Calculated properties

titanium platinum oxide TiPtO$_{4}$ in I4$_{1}$md, P-on-O substitution (next to 2 Pt and 1 Ti), site fraction 1/24 by r2SCAN => lattice constant a 6.561 Å, lattice constant c 6.153 Å, mean distance from the doped site to its 3 nearest neighbours 2.232 Å, change in volume per atom 3.099 %
Al2GaInN4 in I-4, No. 82 by r2SCAN => lattice constant a 4.569 Å, lattice constant c 9.040 Å, density 5.182 g/cm³, mean distance to the nearest neighbour 1.932 Å, shortest distance from N to its first shell of neighbours 1.888 Å, longest distance from N to its first shell of neighbours 2.137 Å
orthorhombic yttrium trifluoride in Pnma by revPBE => lattice constant a 6.179 Å, lattice constant b 7.021 Å, lattice constant c 5.019 Å [lab value: a = 6.367, b = 6.858, c = 4.393 Å (orthorhombic beta-YF3 type, 293 K, Pnma setting, X-ray diffraction, on the paper's own axes)]
Ag3Al5 in P4mm by r2SCAN => lattice constant a 2.875 Å, lattice constant c 15.76 Å
TmFeO3 in Pnma by HSE06+D3 => lattice constant a 5.516 Å, lattice constant b 7.501 Å, lattice constant c 5.168 Å [lab value: a = 5.576, b = 7.584, c = 5.251 Å (diffraction, on the paper's own axes)]
UNCl (uranium nitride chloride) in P4/nmm by PBEsol => lattice constant a 3.812 Å, lattice constant c 6.967 Å, density 9.433 g/cm³, mean distance to the nearest neighbour 2.504 Å [lab value: a = 3.979, c = 6.811 Å (diffraction)]
titanium rhodium silicide Ti$_{2}$RhSi$_{2}$ in P4/mbm by r2SCAN => lattice constant a 6.108 Å, lattice constant c 3.892 Å, density 5.828 g/cm³, mean distance to the nearest neighbour 2.457 Å, shortest distance between two atoms 2.366 Å
rhombohedral neodymium aluminum oxide by PBE => lattice constant a 5.385 Å, lattice constant c 13.011 Å [lab value: a = 5.339, c = 12.999 Å (trigonal)]
KAsSe2 in Cc by MS2 => lattice constant a 7.819 Å, lattice constant b 10.883 Å, lattice constant c 12.653 Å, cell angle β 107.32 degrees
CoAs (cobalt monoarsenide) in P6$_{3}$/mmc by PBEsol => lattice constant a 3.514 Å, lattice constant c 4.949 Å, density 8.399 g/cm³, mean distance to the nearest neighbour 2.376 Å [lab value: CoAs (Pnma): density = 8.22 g/cm³ (300 K)]
Sc-Zr-Ni-Al compound ScZrNi$_{4}$Al$_{2}$ in P$\bar{6}$m2 by r2SCAN => lattice constant a 4.061 Å, lattice constant c 8.077 Å, density 6.116 g/cm³, mean distance to the nearest neighbour 2.497 Å
ZrTe$_{3}$ (zirconium tritelluride) in P2$_{1}$/m, S-on-Te substitution (site 1 of 3), site fraction 1/24 by r2SCAN+D3(BJ) => lattice constant a 5.870 Å, lattice constant b 3.909 Å, lattice constant c 10.23 Å, mean distance from the doped site to its 4 nearest neighbours 2.743 Å, change in volume per atom -0.591 %